Computed values

Formula & Space group & Case & Functional & Remark & Result & lab value \\
\hline
trigonal Cd2Ru(CN)6 & P-31m, #162 & - & r2SCAN & - & EFG tensor eigenvalue V_zz for Cd 1.00 ×10²¹ V/m²; EFG asymmetry parameter η at the Cd site 0.00; EFG tensor eigenvalue V_zz for Ru -2.51 ×10²¹ V/m²; EFG asymmetry parameter η at the Ru site 0.00; magnitude of C_Q(Ru) 28.0 MHz; max. NQR freq. (Ru) 8.39 MHz & - \\
orthorhombic barium zinc antimonide (Ba2ZnSb2) & Ibam, #72 & - & r2SCAN+SOC & The undoped crystal's own electrons and holes change the coefficient by 10 μV/K or more up to 10¹⁹ per cm³ at 600 K and up to 10¹⁹ at 900 K, and the second set's often at heavier doping and lower temperature too. Those values hang on the gap, and on giving electrons and holes the same relaxation time. r2SCAN usually makes a gap too narrow. HSE06 gives these bands a gap of 0.58 eV & intrinsic S_cc(300 K) 252 μV/K; intrinsic S_cc(600 K) 177 μV/K; intrinsic S_cc(900 K) 124 μV/K & - \\
tetragonal Mg5TeSe4 & I-4m2, #119 & - & r2SCAN+rVV10 & - & average electron effective mass 0.24 m₀ & - \\
orthorhombic intermetallic Rh7Ir5 & Cmmm, #65 & - & r2SCAN & - & E_f -0.02 eV atom⁻¹ & - \\
tetragonal intermetallic CdAu5Zn2 & I4/mmm, #139 & - & PBEsol & - & mean atomic volume 16.6 Å³/atom & - \\
monoclinic silver niobium oxide (AgNb3O8) & Cm, #8 & - & r2SCAN & - & Nb–O nearest-neighbor distance 1.75 Å; Ag–O nearest-neighbor distance 2.14 Å & - \\
monoclinic barium bismuth oxide (Ba2Bi2O5) & P2_1/c, #14 & - & r2SCAN shifted to the HSE06 gap & - & refractive index in the long-wavelength limit 2.17; electronic dielectric constant 4.73; RI at 589 nm 2.27; optical anisotropy Δn in the long-wavelength limit 0.097; double refraction for 589 nm light 0.131; reciprocal dispersive power 17 & - \\
monoclinic Sn4GeSe10 & C2/m, #12 & ultrathin sheet, layer count 2 & r2SCAN+D3(BJ)-ATM & - & cleaving energy 0.25 J m-2 & - \\
HfGeSe & P4/nmm & Br substituting for Se, 1 in 16 & r2SCAN & - & length of lattice vector a 3.710 Å; c 8.244 Å; average of the 5 shortest interatomic distances from the doping site 2.907 Å; ΔV_atom/V_atom 0.402 % & - \\
tetragonal Cd2SeS & P-4m2, #115 & temperature: 300 K & r2SCAN+rVV10 & - & Λ_median of heat-carrying phonons 140 nm; median v_g of heat-carrying phonons 1.9 km s⁻¹; median lifetime of heat-carrying phonons 75 ps & - \\
cubic Sc2O3 & Ia-3, #206 & - & r2SCAN & - & computed minimum direct band gap 4.44 eV & band gap 6.0 eV (approximate) \\
CaGeO3 perovskite & Pnma, #62 & - & HSE06 & - & mean atomic volume 10.3 Å³/atom & volume 10.32 Å³/atom (diffraction) \\
hexagonal intermetallic BaAg2 & P6/mmm, #191 & - & mBEEF & - & E_f -0.38 eV atom⁻¹ & - \\
cubic manganese boride (MnB4) & Im-3m, #229 & - & r2SCAN & - & shear modulus μ 139 GPa; modulus of elasticity in tension 349 GPa & - \\
orthorhombic barium bismuth indium sulfide (Ba2BiInS5) & Cmc2_1, #36 & - & r2SCAN and r2SCAN+rVV10 & - & maximum Pockels coefficient r_max 3.88 pm/V; maximum electro-optic figure of merit n³r 62.1 pm/V; maximum n³r/ε with ε along the applied field 1.89 pm/V & - \\
rhombohedral In2PSb & R3m, #160 & - & HSE03 & - & computed band gap 0.00 eV & - \\
Ga2SbSe4 & P4/nnc & interstitial H & DD-RSH-CAM & - & ε(0/+1) − E_v 1.45 eV; E_c − ε(0/+1) 1.25 eV; ε(-1/0) − E_v 1.91 eV; E_c − ε(-1/0) 0.80 eV & - \\
triclinic C18H4F4N4S4 & P-1, #2 & - & r2SCAN+rVV10 & - & hole effective mass m_h* at 24° to the [1−10] axis 0.93 m₀; m*_h (∥ [110]) 2.6 m₀ & - \\
K2Cu3CoF12 & P-1 & - & r2SCAN+U & - & mean Bader charge on potassium atoms 0.92 e; mean Bader charge on copper atoms 1.55 e; mean Bader charge on cobalt atoms 1.99 e; mean Bader charge on fluorine atoms -0.71 e & - \\
monoclinic NaEr(PO4)F & C2/m, #12 & mobile holes (h⁺) & r2SCAN+SOC & The holes are so heavy that they may hop rather than move in bands, which the calculation assumes & Seebeck coefficient α for a doping density of 1e+18/cm³ at 300 K 789 μV/K; Seebeck coefficient α for a doping density of 1e+19/cm³ at 300 K 590 μV/K; Seebeck coefficient α for a doping density of 1e+20/cm³ at 300 K 393 μV/K; Seebeck coefficient α for a doping density of 1e+21/cm³ at 300 K 202 μV/K & - \\
rhombohedral gallium oxide (Ga2O3) & R-3, #148 & under 9 GPa pressure & r2SCAN & - & static dielectric constant ε_0 13.6 & Ga2O3 (β, monoclinic, C2/m) at ambient pressure: static permittivity 10 \\
orthorhombic intermetallic Fe3Co5 & Fmmm, #69 & - & r2SCAN & - & Fermi-level DOS projected onto Fe 3d orbitals (per eV per Fe atom) 0.40; Fermi-level DOS projected onto Co 3d orbitals (per eV per Co atom) 0.53 & - \\
TaW & Cmmm & (110) surface, ending in W over Ta & r2SCAN & - & electron work function 4.29 eV & - \\
monoclinic strontium dysprosium molybdenum oxide (Sr2DyMoO6) & P2_1/c, #14 & - & r2SCAN+U & without LO-TO splitting & highest optical phonon frequency at Γ 783 1/cm & - \\
IrPtSn4 & P4/mmm & - & SG4 & - & bulk modulus K 124 GPa & - \\
YPdCuSn & F-43m & - & r2SCAN & - & real part ε_1 of the complex permittivity for 633 nm light -8.7; imaginary part of the dielectric function at 633 nm 26 & - \\
cubic francium silver gallium chloride (Fr2AgGaCl6) & Fm-3m, #225 & - & HSE06 & - & computed minimum direct band gap 2.34 eV; computed energy gap including spin-orbit interaction 2.33 eV; computed direct gap E_g,dir with spin-orbit coupling included 2.33 eV & - \\
CuGa2AsS2 & I-4m2 & at 600 K & r2SCAN & - & third-order anharmonic force in classically sampled thermal configurations as a percent of the harmonic force 27; percent of heat-carrying phonon scattering due to four-phonon processes 22; percentage contribution of tunneling to thermal conductivity 4 & - \\
orthorhombic Cd3SeS2 & Fdd2, #43 & Se vacancy, Δμ at the growth limit of lowest defect ΔH_f & r2SCAN+rVV10 with HSE06 band edges & further charges may be stable & E_form at the VBM (q = +2) -0.71 eV; E_form at the VBM (q = +1) 0.83 eV; E_form at the VBM (q = 0) 1.31 eV & - \\
triclinic lanthanum molybdenum oxide (La2Mo2O9) & P1, #1 & - & r2SCAN & - & average electron effective mass 5.70 m₀ & - \\
VCrRh6 & P-6m2 & - & r2SCAN & - & plasma frequency 4.42 eV; root-mean-square Fermi velocity 3.60 ×10⁵ m/s; product of electrical resistivity ρ and carrier mean free path λ 9.56 ×10⁻¹⁶ Ω m²; smallest principal plasma frequency 3.81 eV; largest principal value of ω_p 4.70 eV; electrical resistivity times electron mean free path (ρ·λ) for transport along the best axis 8.66 ×10⁻¹⁶ Ω m² & - \\
cubic intermetallic VPt3 & Pm-3m, #221 & - & r2SCAN & without LO-TO splitting & highest optical phonon frequency at Γ 188 1/cm & - \\